Calculated properties

| Formula | Space group | System | Method | Result | expt. |
|---|---|---|---|---|---|
| monoclinic Cu2SbAsS8 | C2, #5 | cell parameters taken from Cu2SbPS8 | HSE06+D3(BJ) | calculated lowest direct band-gap energy E_dir 1.814 eV | - |
| monoclinic Mg3Te2S | Cc, #9 | under biaxial strain of -1.5% in the (001) plane | hybrid DFT (HSE06) | calculated lowest direct band-gap energy E_dir 3.272 eV | - |
| orthorhombic HfO2 | Pbca, #61 | - | HISS | calculated lowest direct band-gap energy E_dir 6.914 eV | HfO2 (monoclinic, P21/c): smallest direct gap = 5.61 eV (powder, 300 K, diffuse reflectance) |
| hexagonal diamond Si | P63/mmc | - | hybrid DFT (HSE06) | calculated lowest direct band-gap energy E_dir 1.743 eV; median photon energy hν for optical transitions 4.765 eV; ΔE relative to P43212 -173.0 meV per atom | Si (Fd-3m): smallest direct gap = 3.5 eV (approximate value) |
| monoclinic Hf2PtSe3Te3 | Cm, #8 | -2% uniaxial deformation along [010] | rVV10 | calculated lowest direct band-gap energy E_dir 0.367 eV | - |
| α-quartz SiO2 | P3221 | - | PBEsol0 | calculated lowest direct band-gap energy E_dir 8.754 eV | SiO2 (P42/mnm): optical gap = 8.75 eV (single crystal, 290 K, optical absorption threshold) |